Computed values

formula & space group & system & method & remark & formation energy [eV/atom] & observed \\
\hline
ScZrCo2Si2 & P2_1/m, #11 & - & r2SCAN & - & -0.81 & - \\
Rh6Zn5Al & Cmmm, #65 & - & r2SCAN & - & -0.58 & - \\
KSiSe3 & P-1, #2 & - & r2SCAN+rVV10 & - & -0.82 & - \\
ZrSc7Bi4 & I-42m & - & PBEsol & - & -0.60 & - \\
K2CoF2Br2 & C2/m, #12 & - & r2SCAN & - & -2.14 & - \\
Ca4Pt2Ag & R-3m, #166 & - & r2SCAN & - & -0.72 & - \\
La2Au4Zn3Al & P-4m2, #115 & - & r2SCAN & - & -0.66 & - \\
Zr3Ni3Bi4 & I-43d, #220 & - & r2SCAN & - & -0.38 & - \\
Hg2SnGeAs2P2 & C2 & - & LDA & - & 0.01 & - \\
Ga2BAs3 & Imm2, #44 & - & HSE06 & - & -0.24 & - \\
Ti4Mo3Pd & Pmmm, #47 & - & r2SCAN & - & -0.22 & - \\
MgCd5S4Te2 & Cm, #8 & - & r2SCAN & - & -0.82 & - \\
Bi4O5S & Aea2 & - & r2SCAN+rVV10 & - & -1.19 & - \\
EuCoTeO6 & P-31c, #163 & - & r2SCAN+U & - & -1.87 & - \\
LaFe4Si2 & Cmmm, #65 & - & r2SCAN & - & -0.30 & - \\
CuTcO4 & P-3, #147 & - & r2SCAN+U+rVV10 & - & -1.26 & - \\
CaLa2O4 & Fd-3m, #227 & - & PBEsol & - & -3.24 & - \\
NaFeI4 & I-4, #82 & - & PBEsol & - & -0.66 & - \\
HfTi2GaB & P4/mmm, #123 & - & BEEF-vdW & - & -0.37 & - \\
BaSrTa2N2O4 & I4mm, #107 & - & r2SCAN & - & -2.62 & - \\
Ta4ReWMn2 & Pmm2, #25 & - & HSE06 & - & 0.05 & - \\
Na3BrI2 & P1, #1 & P1 order with 50% unlike pairs & PBEsol & - & -1.41 & - \\
BaCdCO3F2 & P6_3/m, #176 & - & LDA & doubtful: it includes the strain energy of another functional's geometry & -2.53 & - \\
Sr2MnOS3 & P1 & - & r2SCAN & - & -2.02 & - \\
Y2MgPdO5 & P21/m & - & r2SCAN & - & -2.83 & - \\
Ca3B2N4 & I2_13, #199 & - & HSE06 & - & -1.07 & Ca3B2N4 (phase not stated): formation enthalpy -1062.1 kJ/mol, or -1.2231 eV/atom (298 K, oxide melt solution calorimetry) \\
Bi2O2Se & I4/mmm & - & RPBE & - & -0.81 & formation enthalpy -438 kJ/mol, or -0.907 eV per atom (at 298 K, from decomposition pressures) \\
Ti13Te24 & P-1, #2 & - & r2SCAN+rVV10 & - & -0.84 & - \\
Tl3LaY2Te6 & C2/m & - & r2SCAN+rVV10 & - & -1.27 & - \\
CaCu3Mn2Ti2O12 & Im-3, #204 & disordered solid solution & r2SCAN+U & - & -2.16 & - \\
MnCo3Al2 & P4/mmm & - & r2SCAN & - & -0.39 & - \\
CaCuP & P6_3/mmc, #194 & - & rev-vdW-DF2 & - & -0.92 & - \\